Simulation summary

| Crystal | Symmetry | Method | Result | measured |
|---|---|---|---|---|
| Ca2CeTaN4 | P2/m | r²SCAN | E_hull 80 meV/atom; atomization energy per atom 5.86 eV atom⁻¹; DOS at the Fermi level 0.36 per eV per atom; band-structure Sommerfeld coefficient γ_band 6.88 mJ/(mol K²); crystal density 6.90 g/cm3; formation energy per atom including spin-orbit coupling -1.455 eV atom⁻¹ | - |
| Hf₆VSb₂ | P6̄2m, hexagonal | r²SCAN | E_hull 17 meV/atom; atomization energy per atom 5.70 eV atom⁻¹; DOS at the Fermi level 0.57 per eV per atom; band-structure Sommerfeld coefficient γ_band 11.97 mJ/(mol K²); crystal density 11.92 g/cm3; formation energy per atom including spin-orbit coupling -0.376 eV atom⁻¹ | - |
| CaYGa₃ | Cmcm, orthorhombic | r²SCAN | E_hull 2 meV/atom; atomization energy per atom 3.62 eV atom⁻¹; DOS at the Fermi level 0.42 per eV per atom; band-structure Sommerfeld coefficient γ_band 4.90 mJ/(mol K²); crystal density 4.92 g/cm3 | - |
| Cu₅In₂S₇ | C2, monoclinic | r²SCAN | E_hull 2 meV/atom; atomization energy per atom 3.71 eV atom⁻¹; DOS at the Fermi level 0.58 per eV per atom; band-structure Sommerfeld coefficient γ_band 19.3 mJ/(mol K²); crystal density 4.71 g/cm3 | - |
| LaRuSi₂ | P2₁/m, monoclinic | r²SCAN | E_hull 0.0 meV/atom; atomization energy per atom 5.77 eV atom⁻¹; DOS at the Fermi level 0.42 per eV per atom; band-structure Sommerfeld coefficient γ_band 3.92 mJ/(mol K²); crystal density 6.42 g/cm3 | - |
| K₃CePu₃Se₈ | R3̄m, rhombohedral | r2SCAN+rVV10 | E_hull 25 meV/atom; atomization energy per atom 4.48 eV atom⁻¹; DOS at the Fermi level 0.90 per eV per atom; band-structure Sommerfeld coefficient γ_band 31.8 mJ/(mol K²); crystal density 5.67 g/cm3; formation energy per atom including spin-orbit coupling -1.820 eV atom⁻¹ | - |
| CeMg₂Cu₉ | P6₃/mmc, hexagonal | r²SCAN | E_hull 0.0 meV/atom; atomization energy per atom 3.68 eV atom⁻¹; DOS at the Fermi level 0.48 per eV per atom; band-structure Sommerfeld coefficient γ_band 13.7 mJ/(mol K²); crystal density 7.25 g/cm3 | Sommerfeld coefficient 160 mJ/(mol K²) (extrapolated to 0 K in the antiferromagnetic state, from the specific heat, on a single crystal) |
| MgHfAu₂ | P4/mmm, tetragonal | r²SCAN | E_hull 52 meV/atom; atomization energy per atom 4.27 eV atom⁻¹; DOS at the Fermi level 0.48 per eV per atom; band-structure Sommerfeld coefficient γ_band 4.52 mJ/(mol K²); crystal density 13.45 g/cm3; formation energy per atom including spin-orbit coupling -0.567 eV atom⁻¹ | - |
| Hf₆NS | R3̄, rhombohedral | r²SCAN | E_hull 79 meV/atom; atomization energy per atom 6.63 eV atom⁻¹; DOS at the Fermi level 0.37 per eV per atom; band-structure Sommerfeld coefficient γ_band 6.96 mJ/(mol K²); crystal density 12.18 g/cm3; formation energy per atom including spin-orbit coupling -0.890 eV atom⁻¹ | - |
| Hf₃Rh | P4/mmm, tetragonal | r²SCAN | E_hull 30 meV/atom; atomization energy per atom 6.58 eV atom⁻¹; DOS at the Fermi level 0.94 per eV per atom; band-structure Sommerfeld coefficient γ_band 8.88 mJ/(mol K²); crystal density 13.57 g/cm3; formation energy per atom including spin-orbit coupling -0.455 eV atom⁻¹ | - |
| Mn₅Fe₅Si₆ | Amm2, orthorhombic | r²SCAN | E_hull 10 meV/atom; atomization energy per atom 4.56 eV atom⁻¹; DOS at the Fermi level 0.55 per eV per atom; band-structure Sommerfeld coefficient γ_band 20.6 mJ/(mol K²); crystal density 6.24 g/cm3 | - |
| Y2Ni15Ga2 | R-3m | r²SCAN | E_hull 64 meV/atom; atomization energy per atom 4.64 eV atom⁻¹; DOS at the Fermi level 0.85 per eV per atom; band-structure Sommerfeld coefficient γ_band 38.2 mJ/(mol K²); crystal density 8.33 g/cm3 | - |